We ran r²SCAN+rVV10 on BaNaSb [No. 189] and found that its mean atomic volume is 34.9 Å³/atom.

We ran DFT-PBE on HfSiSe₄ [No. 141] and found that its electron effective mass is 0.20 m_0.

When CaLi₂SiO₄ [No. 121] is calculated with an estimate of Ce³⁺'s light (PBEsol ΔSCF and a learned potential's force constants, scaled to measurement), the estimated photon energy of 5d → 4f emission from trivalent cerium is 3.22 eV.

Experiment gives Al (Fm-3m) at ambient pressure a volume of 16.60 Å³/atom (diffraction). We ran EAM (force field) on Al [Fm-3m] (at 10 GPa) and found that its mean atomic volume is 14.8 Å³/atom.

When CdGeN₂ [No. 166] is calculated with HSE06@PBE, the calculated band-gap energy is 1.24 eV.

We ran DFT-r2SCAN on Mg₃Ba₄Ge₂₀ [No. 223] and found that its mass per unit volume is 5.22 g/cm3, its signed distance to the hull of all other phases (positive above) is 23 meV/atom, its atomisation energy per atom is 3.68 eV per atom and its DOS(EF) is 0.21 per eV per atom.

As measured, unstrained NiYSb (F-43m) has a thermal conductivity of 2.3 W/(m K) (300 K, lattice part). When half-Heusler NiYSb (+3% uniaxial strain along [001]) is calculated with PET-OMat-S (machine-learned potential), the lattice thermal conductivity (κxx + κyy + κzz)/3 at 300 K is 6.771 W/mK, the lattice thermal conductivity perpendicular to the c axis at 300 K is 7.221 W/mK, the c-axis lattice thermal conductivity at 300 K is 5.872 W/mK and the lattice thermal conductivity (κxx + κyy + κzz)/3 at 300 K with one isotope per element is 6.926 W/mK.

When ordered TiGe₀.₂₅Si₁.₇₅ [No. 5] is calculated with WC, the DOS near EF (about ±0.4 eV) is 0.362 states/eV per atom.

As measured, RuP4 (P21/c) has a band gap of 0.38 eV (r, CdP4 type, powder, 300 to 500 K, thermal gap, twice the resistivity activation energy, resistivity vs temperature). We ran DFT-HSE06 on α-RuP₄ and found that its calculated band-gap energy is 0.00 eV.

When cubic ScKRb₂F₆ is calculated with DD-r²SCANH with spin-orbit coupling, the calculated band-gap energy is 12.34 eV.

We ran band alignment in G0W0 (on r²SCAN's bands) on the (0 0 1) surface of Au₃LaO₆ [No. 12] and found that its E_vac − E_VBM at the G0W0 level is 6.63 eV and its electron affinity χ of the lowest-energy surface from G_0W_0 is 4.19 eV.

When Sc₅YN₆ [No. 164] is calculated with WC, the DOS near EF (about ±0.4 eV) is 0.040 states/eV per atom.

In experiments on SnSb (Fm-3m), the density is 6.94 g/cm³ (B1). When rock-salt SnSb is calculated with DFT-PBE, the mass per unit volume is 6.74 g/cm3, the signed distance to the hull of all other phases (positive above) is 7 meV/atom, the atomisation energy per atom is 2.93 eV per atom and the DOS(EF) is 0.46 per eV per atom.

When Bi₂PrLi₃ [No. 164] is calculated with DFT-r2SCAN, the mass per unit volume is 6.68 g/cm3, the signed distance to the hull of all other phases (positive above) is -21 meV/atom and the DOS(EF) is 0.02 per eV per atom.

When Cs2Ti5O11 [C2/m] (window: 120 400) is calculated with DFT-r2SCAN (remark: with a line 84% as strong at 279 cm⁻¹), the frequency of the most intense Raman mode in the 120–400 cm⁻¹ range is 293 cm-1.

We ran DFT-PBEsol on YSeH [No. 187] (+2.4% uniaxial strain along [11-20]) and found that its Hill shear modulus is 67.57 GPa, its VRH Young's modulus is 160.4 GPa, its ΔE vs. the undeformed cell is 4.377 meV/atom, its stress along the uniaxial loading direction (positive for tension) is 3.710 GPa and its isotropic Poisson ratio (VRH) is 0.187.

We ran PBEsol+DMFT at 600 K on CoTeO₃ [No. 62] and found that its percentage of magnetic-ion-derived states at the poorer edge of the DMFT gap Eg, reported as 0 if Eg is zero or set by a wide band is 26 % and its mean long-time local moment on cobalt in dynamical mean-field theory is 2.9 μB.

When La6Co13In [I4/mcm] is calculated with DFT-r2SCAN, the calculated band-gap energy is 0.00 eV.

We ran DFT-r2SCAN on zinc-blende AlAs [F-43m] and found that its hole effective mass mh* harmonically averaged over directions is 0.268 m_0.

We ran DFT-HSE06 on CsMn4AsSe3 [Amm2] and found that its ΔEf is -0.99 eV per atom.

When MnCaPH [No. 129] is calculated with DFT-r2SCAN, the conduction-band density of states effective mass is 2.23 m_0, the smallest principal value of the conduction-band effective mass tensor is 1.49 m_0, the heaviest principal electron mass is 1.57 m_0, the energy separation to the next conduction band at the CBM is 0.00 eV, the hole density-of-states effective mass is 1.70 m_0 and the hole effective mass in the lightest direction is 1.06 m_0.

As measured, Mn2BaSb2 (tetragonal ThCr2Si2-type, I4/mmm) has a band gap of 0.41 eV (four-probe electrical resistivity). When Mn₂BaSb₂ [No. 164] is calculated with r²SCAN+rVV10, the calculated direct band gap is 1.24 eV.

When SrCa2PN [Cc] is calculated with DFT-r2SCAN, the mean atomic volume is 22.5 Å³/atom.

We ran PET-OMat-S (machine-learned potential) on B2 AgLi (+2% biaxial strain in the (110) plane, other dimensions held) and found that its ΔE vs. the undeformed cell is 3.529 meV/atom and its mean in-plane normal stress in the tension-positive convention is 1.677 GPa.